Computed values

DFT-HSE06 gives MgO$_2$ (space group Immm) a calculated minimum direct band gap of 5.476 eV. Measurements on MgO2 (Pa-3) find an optical gap of 4.41 eV (nanostructure, UV-Vis absorption).